Simulation summary

Formula & Space group & System & expt. & Functional & Result \\
\hline
GaZn2La4 & #166 & - & - & r2SCAN & E above hull 97 meV per atom; cohesive energy E_c 3.38 eV atom⁻¹; density of states at the Fermi level 0.89 per eV per atom; γ_band 14.63 mJ/(mol K²); ρ 6.20 g/cm3 \\
PtIrGe2 & #31 & - & - & r2SCAN & E above hull 7 meV per atom; cohesive energy E_c 5.59 eV atom⁻¹; density of states at the Fermi level 0.14 per eV per atom; γ_band 1.32 mJ/(mol K²); ρ 13.9 g/cm3; heat of formation with spin-orbit effects included -0.421 eV atom⁻¹ \\
Cu13Ni3 & #229 & double counting: fixed, bands: pbesol, kelvin: 600 & - & PBEsol+DMFT at 600 K with a fixed double counting & smaller of the magnetic-ion shares of the valence and conduction band edge states in DMFT, taken as 0 when no gap exists or a wide band sets it 0.00 %; electronic heat capacity coefficient by DMFT 19.0 mJ/(mol K²) \\
PtPd4FeP & #123 & - & - & r2SCAN & E above hull 2 meV per atom; cohesive energy E_c 4.71 eV atom⁻¹; density of states at the Fermi level 0.27 per eV per atom; γ_band 4.41 mJ/(mol K²); ρ 11.41 g/cm3; heat of formation with spin-orbit effects included -0.391 eV atom⁻¹ \\
SnBeAsP & #9 & - & - & r2SCAN & lattice vibrational entropy at 50 K 9.6 J/(mol K); lattice vibrational entropy at 100 K 30.8 J/(mol K); lattice vibrational entropy at 200 K 71.2 J/(mol K); lattice vibrational entropy at 298 K 102.4 J/(mol K); lattice vibrational entropy at 600 K 166.0 J/(mol K); lattice vibrational entropy at 1000 K 215.2 J/(mol K) \\
Y5Sb3S & P63/mcm & - & - & r2SCAN+rVV10 & E above hull 0.0 meV per atom; cohesive energy E_c 5.18 eV atom⁻¹; density of states at the Fermi level 0.56 per eV per atom; γ_band 11.79 mJ/(mol K²); ρ 6.18 g/cm3; heat of formation with spin-orbit effects included -1.490 eV atom⁻¹ \\
C7H7ClCoN2O4 & #15 & - & - & r2SCAN+rVV10 & constant-volume heat capacity at 50 K 51 J/(mol K); constant-volume heat capacity at 100 K 110 J/(mol K); constant-volume heat capacity at 200 K 178 J/(mol K); constant-volume heat capacity at 298 K 235 J/(mol K); constant-volume heat capacity at 600 K 363 J/(mol K); constant-volume heat capacity at 1000 K 444 J/(mol K) \\
Mn3PtO8 & R-3m & - & - & r2SCAN+U+rVV10 & constant-volume heat capacity at 50 K 20 J/(mol K); constant-volume heat capacity at 100 K 56 J/(mol K); constant-volume heat capacity at 200 K 145 J/(mol K); constant-volume heat capacity at 298 K 206 J/(mol K); constant-volume heat capacity at 600 K 271 J/(mol K); constant-volume heat capacity at 1000 K 288 J/(mol K) \\
Ca2SrBaSe4 & #10 & - & - & r2SCAN+rVV10 & lattice vibrational entropy at 50 K 36.8 J/(mol K); lattice vibrational entropy at 100 K 116.8 J/(mol K); lattice vibrational entropy at 200 K 234.4 J/(mol K); lattice vibrational entropy at 298 K 309.6 J/(mol K); lattice vibrational entropy at 600 K 447.2 J/(mol K); lattice vibrational entropy at 1000 K 548.0 J/(mol K) \\
Zn2NBr & #33 & - & - & r2SCAN & lattice vibrational entropy at 50 K 24.0 J/(mol K); lattice vibrational entropy at 100 K 57.2 J/(mol K); lattice vibrational entropy at 200 K 103.6 J/(mol K); lattice vibrational entropy at 298 K 135.6 J/(mol K); lattice vibrational entropy at 600 K 198.4 J/(mol K); lattice vibrational entropy at 1000 K 247.6 J/(mol K) \\
Rh2GeP & P21/c & - & - & r2SCAN & E above hull 0.0 meV per atom; cohesive energy E_c 5.25 eV atom⁻¹; density of states at the Fermi level 0.15 per eV per atom; γ_band 1.40 mJ/(mol K²); ρ 8.90 g/cm3 \\
BiTe2 & C2/m & - & - & r2SCAN+rVV10 & constant-volume heat capacity at 50 K 46.8 J/(mol K); constant-volume heat capacity at 100 K 65.1 J/(mol K); constant-volume heat capacity at 200 K 72.0 J/(mol K); constant-volume heat capacity at 298 K 73.5 J/(mol K); constant-volume heat capacity at 600 K 74.4 J/(mol K); constant-volume heat capacity at 1000 K 74.7 J/(mol K) \\
AlCo6Si & #123 & - & - & PBEsol+DMFT at 600 K with a fixed double counting & smaller of the magnetic-ion shares of the valence and conduction band edge states in DMFT, taken as 0 when no gap exists or a wide band sets it 0.00 %; electronic heat capacity coefficient by DMFT 194.4 mJ/(mol K²) \\
cubic perovskite MoBaO3 & #221 & - & - & PBEsol+DMFT & electronic specific heat coefficient C_el/T 8.530 mJ/(mol K²) \\
Ga4Ag4Mg & #12 & - & - & r2SCAN & E above hull 76 meV per atom; cohesive energy E_c 2.71 eV atom⁻¹; density of states at the Fermi level 0.33 per eV per atom; γ_band 7.11 mJ/(mol K²); ρ 7.61 g/cm3 \\
Sn3Ti4Sc2N3 & #15 & - & - & r2SCAN & E above hull 38 meV per atom; cohesive energy E_c 5.49 eV atom⁻¹; density of states at the Fermi level 0.55 per eV per atom; γ_band 15.6 mJ/(mol K²); ρ 6.20 g/cm3; heat of formation with spin-orbit effects included -1.240 eV atom⁻¹ \\
Cu5NiPt4 & #12 & - & - & PBEsol+DMFT & electronic specific heat coefficient C_el/T 30.68 mJ/(mol K²) \\
AlCuNiCo(110) & #216 & film 7.9 angstroms in thickness & - & PBEsol+DMFT & electronic specific heat coefficient C_el/T 21.232 mJ/(mol K²) \\
PdRbP & #12 & - & - & r2SCAN+rVV10 & E above hull 58 meV per atom; cohesive energy E_c 3.44 eV atom⁻¹; density of states at the Fermi level 0.34 per eV per atom; γ_band 2.43 mJ/(mol K²); ρ 4.44 g/cm3 \\
Bi2Zr2Hf3 & #12 & - & - & r2SCAN & E above hull 75 meV per atom; cohesive energy E_c 5.22 eV atom⁻¹; density of states at the Fermi level 0.67 per eV per atom; γ_band 11.13 mJ/(mol K²); ρ 11.42 g/cm3; heat of formation with spin-orbit effects included -0.191 eV atom⁻¹ \\
IrSrBaGe & #160 & - & - & r2SCAN+rVV10 & E above hull 81 meV per atom; cohesive energy E_c 4.46 eV atom⁻¹; density of states at the Fermi level 0.91 per eV per atom; γ_band 8.56 mJ/(mol K²); ρ 5.90 g/cm3; heat of formation with spin-orbit effects included -0.497 eV atom⁻¹ \\
CaLaGa3S7 & P21 & - & - & r2SCAN & lattice vibrational entropy at 50 K 44 J/(mol K); lattice vibrational entropy at 100 K 127 J/(mol K); lattice vibrational entropy at 200 K 270 J/(mol K); lattice vibrational entropy at 298 K 373 J/(mol K); lattice vibrational entropy at 600 K 571 J/(mol K); lattice vibrational entropy at 1000 K 721 J/(mol K) \\
AlCuCoIr & #216 & - & - & PBEsol+DMFT & electronic specific heat coefficient C_el/T 18.608 mJ/(mol K²) \\
orthorhombic MgSiN2 & Pna21 & - & heat capacity = 61.72 J/(mol K) (polycrystal, 300 K, adiabatic calorimetry) & a learned potential, quasi-harmonic to first order, at constant pressure, without any electrons' part, on a structure that the potential relaxed and DFT didn't & heat capacity at constant pressure at 300 K by a learned potential 60.4 J/(mol K) \\